At the PBEsol level, cadmium selenide (P6$_3$/mmc, no. 194) shows an a of 3.996 Å, a c-axis lattice parameter of 6.583 Å, a D$_{calc}$ of 6.982 g/cm^3, a mean nearest-neighbour distance of 2.834 Å and an avg. distance from Cd to its 6 NNs of 2.834 Å. Experiment gives CdSe (cadmoselite, wurtzite type, P63mc) a density of 5.66 g/cm³ (X-ray density).
At the r²SCAN level, VCoAl (Cmcm) shows a shear modulus of 115 GPa, a Young's modulus (Y) of 283 GPa, a Poisson's ratio (μ) of 0.23, a D$_{calc}$ of 6.27 g/cm^3, an incompressibility K of 174 GPa and a universal anisotropy index A^U of 0.15.
According to r²SCAN, MoTaW (I4mm, no. 107) has a total magnetic moment per atom of 0.00 μB per atom.
According to DD-RSH-CAM, an As vacancy defect in AsBiCa$_2$O$_6$ (Cmc2$_1$, no. 36) (remark: further charges may be stable) has an E(2+/+) - E$_{VBM}$ of 1.43 eV, an E$_{CBM}$ - E(2+/+) of 4.38 eV, an E(+/0) - E$_{VBM}$ of 2.09 eV, an E$_{CBM}$ - E(+/0) of 3.72 eV, an E(0/-) - E$_{VBM}$ of 3.20 eV and an E$_{CBM}$ - E(0/-) of 2.61 eV.
According to r2SCAN+rVV10, CuCeKCl₆ (C2/c) has a spin polarization at the Fermi level of 100 %.
According to r2SCAN+U, Ca5VO6 (C2/m) (at 300 K) has a third-order anharmonic force in classically sampled thermal configurations as a percent of the harmonic force of 15 and a four-phonon share of heat-carrying phonon scattering in per cent of 7.
At the r²SCAN level, Co3Ni (P-6m2) shows an ε$_2$^inter(3 eV) of 14 and an ε$_2$^inter(5 eV) of 4.3.
According to r²SCAN, Li/ZnO(10-10) has an interfacial energy σ of -7.51 J/m^2.
According to r²SCAN, the XPS Se 3d signal of ordered Cd$_{0.125}$Zn$_{0.875}$Se (F-43m, no. 216) (reference: 2H-NbSe2, in space group 194) has a binding energy relative to the valence band maximum of 53.41 eV, a core-level shift of 0.31 eV, an initial-state core-level shift of -0.45 eV and a final-state contribution to the core-level shift of 0.76 eV.
According to r2SCAN+rVV10 with HSE06 band edges, the trigonal Ge$_2$Sb$_2$Te$_5$(0001)/tetragonal Bi$_2$O$_2$Se(103) interface has a ΔE$_v$ (Ge$_2$Sb$_2$Te$_5$ relative to Bi$_2$O$_2$Se) of 0.652 eV.
At the r²SCAN level, Hf2Fe3Ir (P63/mmc) shows a Fe spin moment magnitude (with SOC) of 2.43 Bohr magnetons.
At the OFR2 level, AuAl (P21/m) shows an average DOS within approximately ±0.2 eV of the Fermi level of 0.231 states/eV per atom.
According to r²SCAN, Ag$_4$Sc$_5$Y (P4/mmm, no. 123) has a 11 component of the elastic stiffness tensor in Voigt notation of 105 GPa, a 12 component of the elastic stiffness tensor in Voigt notation of 54.4 GPa, a 13 component of the elastic stiffness tensor in Voigt notation of 58.9 GPa, a 33 component of the elastic stiffness tensor in Voigt notation of 99.7 GPa, a 44 component of the elastic stiffness tensor in Voigt notation of 42.5 GPa and a 66 component of the elastic stiffness tensor in Voigt notation of 37.3 GPa.
According to r2SCAN+rVV10, SiC(100) (F-43m) with a cubic SrSe(100) overlayer has a shortest interatomic distance across the interface of 2.01 Å.
According to r²SCAN, Au$_7$Rb$_4$Sn$_2$ (R-3m, no. 166) has a cell volume per atom of 30.4 Å³ per atom. In experiments on it, the volume is 29.88 Å³/atom (diffraction).
At the PBEsol level, Rh3Pt3Au2Zn4 (I4/mmm) (-2.4% uniaxial strain along [001]) shows a min. optical phonon freq. at Γ (imag. as negative) of 69.87 1/cm.
At the r²SCAN level, Zn4HgO5 (I4/m) shows a min. optical phonon freq. at Γ (imag. as negative) of -65.86 1/cm.
At the HSE06 level, CaCdO$_7$P$_2$ (P-1, no. 2) shows a calculated bandgap of 5.74 eV.
According to r²SCAN, wittichenite BiCu$_3$S$_3$ has an effective mass of electrons along the crystallographic c axis of 0.55 m_e, a m$_e$* along a of 0.67 m_e and an electron effective mass m$_e$* along the b direction of 2.2 m_e.
According to r²SCAN, Cl on the S site next to a H interstitial defect in tungstenite (tungsten disulfide) (P6$_3$/mmc, no. 194) has a metastable E(2+/+) - E$_{VBM}$ of 0.29 eV and a metastable E(+/0) - E$_{VBM}$ of 0.12 eV.
At the Meep, on r2SCAN level, Cu$_4$Nb$_5$Si$_4$ (I4/m, no. 87) shows a polarization extinction ratio (PER) of the wire grid at 365 nm of 33.5 dB and a TM transmittance of the wire-grid polarizer at 365 nm of 65 %.
According to PBEsol, CaMgO$_{10}$V$_4$ (Amm2, no. 38) has a cell volume per atom of 13.3 Å³ per atom.
According to r²SCAN, LaCoN (P42/mmc) has a maximum magnetic moment on an individual atom of 1.41 Bohr magnetons, a magnetisation μ$_{0M}$ of 0.00 T, a magnitude of the spin polarization at the Fermi level of 0.00 % and an energy advantage of parallel spin alignment over the best alternative arrangement of -8 meV per magnetic atom.
At the r2SCAN+rVV10 level, Pt(001) on Mo2N(101) (anti-anatase structure) shows an equilibrium interfacial distance d$_0$ of 1.84 Å.
According to PET-OMAD-S (machine-learned potential), a neutral Rh-on-Ga antisite in Li2RhGa (F-43m) (32-atom cell, from the pure elements) has an E$_{form}$ of 1.71 eV.
According to HSE06, AgCa$_6$Pt (Amm2, no. 38) (+1.5% [010] uniaxial strain) has a cell volume per atom of 33.4 Å³ per atom.
According to r²SCAN, MoRu$_3$Ti$_4$ (P4/mmm, no. 123) has a formation enthalpy of -0.64 eV/atom.
At the r2SCAN+rVV10 level, BaNi (R-3m, no. 166) shows an electronic density of states at the Fermi level N(E$_F$) of 0.67 per eV per atom.
According to r2SCAN+rVV10, hexagonal Zr$_5$Al$_3$C(10-10) with a cubic SrHg(100) overlayer has an interface separation energy of 2.23 J/m^2, a shortest interatomic distance across the interface of 2.67 Å and a contact potential difference (CPD) of -0.80 eV.
According to r²SCAN, IrLa$_8$Rh$_2$Ru (P2/m, no. 10) has an electronic density of states at the Fermi level N(E$_F$) of 0.77 per eV per atom.
At the GFN1-xTB (tight binding) level, AgAuCuI$_4$ (C2, no. 5) shows a calculated bandgap of 0.00 eV.
According to HSE06 + SOC, electrons as charge carriers in Hf$_3$N$_2$O$_3$ (Cm, no. 8) has a peak thermoelectric power factor per relaxation time at room temperature of 11 ×10¹⁰ W/(m K² s), a peak thermoelectric power factor per relaxation time at 600 K of 20 ×10¹⁰ W/(m K² s) and a peak thermoelectric power factor per relaxation time at 900 K of 28 ×10¹⁰ W/(m K² s).